Band gap, by material and method

### pyrite-type PtSb2 (Pa-3)
| source | value | notes |
|---|---|---|
| GGA-PBE | 0.00 eV | calculated |
| r²SCAN | 0.00 eV | calculated |
| HSE03 | 0.00 eV | calculated |
| RPBE | 0.00 eV | calculated |
| HSE | 0.07 eV | calculated |
| mBEEF | 0.00 eV | calculated |
| PBE0 | 0.60 eV | calculated |
| OFR2 | 0.00 eV | calculated |
| measured | 0.1 eV | - |
| measured | 0.11 eV | single crystal, thermal gap, from intrinsic region 120-300 K, resistivity vs temperature |
| measured | 0.11 eV | pyrite, little temperature dependence up to room temperature |

### monoclinic Fe3Se4 (C2/m)
| source | value | notes |
|---|---|---|
| GGA-PBE | 0.00 eV | calculated |
| r2SCAN+rVV10 | 0.00 eV | calculated |
| measured | 0 eV | metallic, no gap |

### P2Te2O9 (Cc)
| source | value | notes |
|---|---|---|
| r2SCAN+rVV10 | 4.25 eV | calculated |
| PBE0@PBE | 5.85 eV | calculated |
| r²SCAN | 4.22 eV | calculated |
| GGA-PBE | 3.64 eV | calculated |
| HSE | 5.07 eV | calculated |
| GGA-PBEsol | 3.65 eV | calculated |
| DD-RSH-CAM | 6.53 eV | calculated |
| GW (G0W0 from r2SCAN) | 6.03 eV | calculated |
| measured | 4.3 eV | - |

### α-CeAl3 (P63/mmc)
| source | value | notes |
|---|---|---|
| r²SCAN | 0.00 eV | calculated |
| GGA-PBE | 0.00 eV | calculated |
| measured | 0 eV | a metal, no gap |

### cubic UN
| source | value | notes |
|---|---|---|
| HISS | 0.00 eV | calculated |
| HSE | 0.00 eV | calculated |
| GGA-PBEsol | 0.00 eV | calculated |
| r²SCAN | 0.00 eV | calculated |
| DFT-LDA | 0.00 eV | calculated |
| MS-B86bl | 0.00 eV | calculated |
| GGA-PBE | 0.00 eV | calculated |
| LDA (VWN) | 0.00 eV | calculated |
| measured | 0 eV | a metal, no gap |

### sylvite (KCl)
| source | value | notes |
|---|---|---|
| DFT-LDA | 5.11 eV | calculated |
| GGA-PBEsol | 5.09 eV | calculated |
| GW (G0W0 from PBEsol) | 8.04 eV | calculated |
| GW (G0W0 from PBE) | 8.11 eV | calculated |
| GW (G0W0 from r2SCAN) | 8.60 eV | calculated |
| GGA-PBE | 5.05 eV | calculated |
| PBE0 | 7.26 eV | calculated |
| HSE | 6.50 eV | calculated |
| measured | 8.5 eV | rock-salt, approximate |
| measured | 8.4 eV | rocksalt |
| measured | 8.69 eV | - |

### CaAl2Si2-type BaCd2As2 (P-3m1)
| source | value | notes |
|---|---|---|
| GGA-PBEsol | 0.29 eV | calculated |
| HSE | 0.98 eV | calculated |
| r2SCANh | 1.13 eV | calculated |
| GGA-PBE | 0.22 eV | calculated |
| DFT-LDA | 0.24 eV | calculated |
| GLLB-SC | 0.78 eV | calculated |
| mBJ | 1.08 eV | calculated |
| LAK | 0.89 eV | calculated |
| measured | 0.73 eV | powder, photoluminescence |

### CrOCl (Pmmn)
| source | value | notes |
|---|---|---|
| r2SCAN+rVV10 | 1.55 eV | calculated |
| TASK, on the r2SCAN+U+rVV10 structure | 1.03 eV | calculated |
| r²SCAN | 1.57 eV | calculated |
| vdW-DF-C09 | 0.50 eV | calculated |
| BEEF-vdW | 0.73 eV | calculated |
| GGA-PBEsol | 1.15 eV | calculated |
| PBE0 | 4.19 eV | calculated |
| DFT-LDA | 1.02 eV | calculated |
| measured | 3.2 eV | - |

### MgO (Fm-3m)
| source | value | notes |
|---|---|---|
| r2SCAN+rVV10 | 5.78 eV | calculated |
| HSE | 6.69 eV | calculated |
| dielectric-dependent hybrid r2SCAN | 8.80 eV | calculated |
| measured | 8.0 eV | probably optical gap |
| measured | 7.8 eV | direct |

### LaPd2Si2 (I4/mmm)
| source | value | notes |
|---|---|---|
| GGA-PBE | 0.00 eV | calculated |
| WC | 0.00 eV | calculated |
| r²SCAN | 0.00 eV | calculated |
| PW91 | 0.00 eV | calculated |
| r2SCAN+rVV10 | 0.00 eV | calculated |
| LAK | 0.00 eV | calculated |
| DFT-LDA | 0.00 eV | calculated |
| GGA-PBEsol | 0.00 eV | calculated |
| measured | 0 eV | a metal, no gap |

### Cd3(SeO3)2(SeO4) (P21)
| source | value | notes |
|---|---|---|
| GGA-PBE | 3.21 eV | calculated |
| GGA-PBEsol | 3.16 eV | calculated |
| r2SCAN+D3(BJ) | 3.76 eV | calculated |
| WC | 3.18 eV | calculated |
| PBE0@PBE | 5.67 eV | calculated |
| HSE | 4.97 eV | calculated |
| r²SCAN | 3.93 eV | calculated |
| r2SCAN+D4 | 3.76 eV | calculated |
| measured | 4.39 eV | 298 K, UV-vis diffuse reflectance |

### LuCo3B2 (P6/mmm)
| source | value | notes |
|---|---|---|
| LAK | 0.00 eV | calculated |
| HSE | 0.00 eV | calculated |
| HSE12s | 0.00 eV | calculated |
| r2SCAN+rVV10 | 0.00 eV | calculated |
| DFT-LDA | 0.00 eV | calculated |
| GGA-PBE | 0.00 eV | calculated |
| GGA-PBEsol | 0.00 eV | calculated |
| r²SCAN | 0.00 eV | calculated |
| measured | 0 eV | a metal, no gap |

### defect chalcopyrite ZnIn2Te4
| source | value | notes |
|---|---|---|
| DD-RSH-CAM with spin-orbit coupling, on the r2SCAN+rVV10 structure | 1.67 eV | calculated |
| GW (G0W0 from r2SCAN) | 1.94 eV | calculated |
| r²SCAN | 1.34 eV | calculated |
| GGA-PBE | 0.83 eV | calculated |
| BEEF-vdW | 0.80 eV | calculated |
| revPBE+D3(BJ) | 1.08 eV | calculated |
| GGA-PBEsol | 0.85 eV | calculated |
| DFT-LDA | 0.83 eV | calculated |
| measured | 1.4 eV | indirect, photoconductivity |

### spinel CdFe2O4 (Fd-3m)
| source | value | notes |
|---|---|---|
| PBE0 | 4.17 eV | calculated |
| GGA-PBE | 0.49 eV | calculated |
| G0W0 from HSE06, on the r2SCAN+U structure | 4.21 eV | calculated |
| r2SCAN with its own U and V, on the r2SCAN+U structure | 2.85 eV | calculated |
| r²SCAN | 1.47 eV | calculated |
| G0W0 from HSE06 with spin-orbit coupling, on the r2SCAN+U structure | 4.21 eV | calculated |
| GGA-PBEsol | 0.00 eV | calculated |
| HSE06+D3 | 3.38 eV | calculated |
| measured | 2.3 eV | n-type |

### Cs2Hg6S7 (P42nm)
| source | value | notes |
|---|---|---|
| r²SCAN | 0.91 eV | calculated |
| HSE | 1.43 eV | calculated |
| PBE0, on the r2SCAN+rVV10 structure | 2.16 eV | calculated |
| DFT-LDA | 0.61 eV | calculated |
| PBEsol-1/2, on the r2SCAN+rVV10 structure | 1.84 eV | calculated |
| evGW0, on the r2SCAN+rVV10 structure | 1.83 eV | calculated |
| PBE0 | 2.05 eV | calculated |
| G0W0 from HSE06, on the r2SCAN+rVV10 structure | 1.95 eV | calculated |
| measured | 1.64 eV | direct |

### PbFCl-type LaSeF (P4/nmm)
| source | value | notes |
|---|---|---|
| r²SCAN | 1.65 eV | calculated |
| HSE | 1.99 eV | calculated |
| LDA+SOC | 0.96 eV | calculated |
| RS-DDH | 2.25 eV | calculated |
| GGA-PBEsol | 1.03 eV | calculated |
| GGA-PBE | 1.22 eV | calculated |
| rev-vdW-DF2 | 1.12 eV | calculated |
| DFT-LDA | 0.98 eV | calculated |
| measured | 2.3 eV | powder, diffuse reflectance |
| measured | 2.2 eV | - |